DFT results

Formula; Symmetry; Case; Method; Bulk elastic modulus [GPa]; expt.
cubic CuCoCr4S8; F-43m; -; DFT-r2SCAN; 93; -
hexagonal AgCu5; P-62m; -; PET-MAD-S 1.6 (machine-learned potential); 128; -
orthorhombic Sr3In8Ga3; Immm; -; DFT-r2SCAN; 42; -
tetragonal VW2B2; P4/mbm; -; DFT-r2SCAN; 334; -
MnFeO3; C2/m; -; r²SCAN+U; 122; -
triclinic Pd6CuAuIn2; P-1; 2 + 2 superlattice; MACE-MPA-0 (machine-learned potential); 131; -
Cd2SnSiAs4; I-4; -; r²SCAN+rVV10; 64; -
cubic Na2LiRhH6; Fm-3m; -; DFT-HSE06; 43; -
tetragonal Zr2Fe; -; -; DFT-r2SCAN; 101; -
BaSrCuO3; Imm2; -; r²SCAN+U; 98; -
TaAgAu; P4/nmm; -; DFT-r2SCAN; 154; -
rhombohedral CaCu3S3; R-3; -; DFT-r2SCAN; 71; -
orthorhombic Zr2Co2Pb; Cmmm; -; DFT-r2SCAN; 109; -
triclinic Sr4ZrN4; P-1; -; DFT-r2SCAN; 73; -
trigonal V3WAl2C2; P3m1; -; DFT-r2SCAN; 196; -
orthorhombic Mg3MoN3; Cmcm; -; DFT-r2SCAN; 76; -
rhombohedral GeHfO3; R3m; -; PET-OMAD-S+D3(BJ) (machine-learned potential); 126; -
monoclinic Zr3Ta5N6; C2/m; on the lattice of Ta5Nb3N6; PET-OMat-S (machine-learned potential); 312; -
tetragonal ordered Hf0.5Ti0.5Ir; P4/mmm; -; DFT-r2SCAN; 231; -
monoclinic BaSn3S6; P21/m; -; r²SCAN+rVV10; 51; -
tetragonal Sr2YFe3O8; P4/mmm; -; r²SCAN+U; 149; -
LaCu7O12; Im-3; -; DFT-r2SCAN; 202; -
Nb2CAs MAX phase; P63/mmc; -; r²SCAN+rVV10; 221; bulk modulus = 224 GPa (295 K, synchrotron X-ray diffraction in a diamond anvil cell to 41 GPa)
orthorhombic HfAs2; Pnma; -; DFT-r2SCAN; 122; -